Computed values

RbHPo (Amm2) by r2SCAN+rVV10 → Fermi-level DOS projected onto H 1s orbitals (per eV per H atom) 0.001, Fermi-level DOS projected onto Po 6p orbitals (per eV per Po atom) 1.36
2H-MoSe2 by r2SCAN with spin–orbit coupling (remark: The undoped crystal's own electrons and holes change the coefficient by 10 μV/K or more up to 10¹⁸ per cm³ at 900 K, and the second set's often at heavier doping and lower temperature too. Those values hang on the gap, and on giving electrons and holes the same relaxation time. r2SCAN usually makes a gap too narrow. HSE06 gives these bands a gap of 1.37 eV) → undoped Seebeck coefficient at 600 K in the density-of-states scattering model 440 μV K⁻¹, undoped Seebeck coefficient at 900 K in the density-of-states scattering model 342 μV K⁻¹
Hg2Fr3Cl2F5 (I4/mmm) by r2SCAN+rVV10 → Vzz at the Cl nucleus 14.8 ×10²¹ V/m², quadrupole asymmetry parameter for chlorine 0.00, Cl NQCC (absolute value) 29.3 MHz, highest nuclear quadrupole resonance frequency of chlorine 14.6 MHz
Au2SbF8 (C2/m) by SCAN+rVV10 (remark: doubtful: it includes the strain energy of another functional's geometry) → formation energy -1.67 eV atom⁻¹
GaAs(110) deposited on WSe2(0001) by r2SCAN+rVV10 with HSE06 band edges → VBO (GaAs relative to WSe2) -0.07 eV, CBO (GaAs relative to WSe2) -0.18 eV
IrIn3O (R-3c) by SevenNet-0 (machine-learned potential) → formation energy -0.27 eV atom⁻¹
AlZn2Ca5 (Fmmm), Zn_Al[0], supercell size: 32 atoms by DFT-PBEsol → density of states N(E) averaged over approximately EF ± 0.4 eV 0.900 states/eV per atom
LiSr2BeB3O8 (P21/c), at T = 300 K by DFT-r2SCAN → a-axis lattice thermal conductivity of a single 100 nm grain 0.95 W/m-K, single-grain lattice thermal conductivity κl (b axis, 100 nm grain) 1.2 W/m-K, c-axis lattice thermal conductivity of a single 100 nm grain 0.96 W/m-K
InPdSb (F-43m) by DFT-r2SCAN → imaginary part of the interband dielectric function at 3 eV 13, imaginary part of the interband dielectric function at 5 eV 6.9
GaIn2AsSb2 (P3m1), under biaxial strain of -0.75% in the (0001) plane by DFT-r2SCAN → lowest zone-center optical phonon frequency (negative if imaginary) 25.33 1/cm
perovskite TiYO3 by DFT-r2SCAN → mean atomic volume 11.5 Å3/atom; vs experiment: volume = 11.47 Å³/atom (127 K, diffraction)
Au2MgGeS4 (I-42m) by DFT-r2SCAN → computed E_gap 0.30 eV